{"compound": "ruthenium iron silicide (RuFeSi)", "space_group": "No. 63", "method": "PBEsol+DMFT", "electronic specific-heat coefficient γ [mJ/(mol K²)]": 35.04}
{"compound": "Ag-Ni-Al compound Ag3NiAl4", "space_group": "No. 123", "method": "PBEsol+DMFT", "electronic specific-heat coefficient γ [mJ/(mol K²)]": 6.256}
{"compound": "Mo-W-Al-Co compound MoWAl2Co4", "space_group": "No. 38", "method": "PBEsol+DMFT", "electronic specific-heat coefficient γ [mJ/(mol K²)]": 27.632}
{"compound": "iron aluminum boride (Fe3Al2B2)", "space_group": "No. 65", "system": "(110) slab, 8.5 Å thick", "method": "PBEsol+DMFT", "electronic specific-heat coefficient γ [mJ/(mol K²)]": 53.382}
{"compound": "NiSe2", "space_group": "P-3m1", "system": "+1.2% biaxial strain in the (0001) plane", "method": "PBEsol+DMFT", "electronic specific-heat coefficient γ [mJ/(mol K²)]": 3.615, "experimental value": "unstrained NiSe2 (Pa-3): Sommerfeld coefficient 8.49 mJ/(mol K²) (by heat capacity)"}
{"compound": "V-Co-Ag compound V4CoAg", "space_group": "No. 123", "system": "lattice fixed to that of Ti4CoAg", "method": "PBEsol+DMFT", "electronic specific-heat coefficient γ [mJ/(mol K²)]": 62.34}
{"compound": "Mn2Al2Ge", "space_group": "P-3m1", "method": "PBEsol+DMFT", "electronic specific-heat coefficient γ [mJ/(mol K²)]": 87.80}
{"compound": "Sr-Ru-Rh compound Sr8RuRh3", "space_group": "No. 221", "method": "PBEsol+DMFT", "electronic specific-heat coefficient γ [mJ/(mol K²)]": 33.53}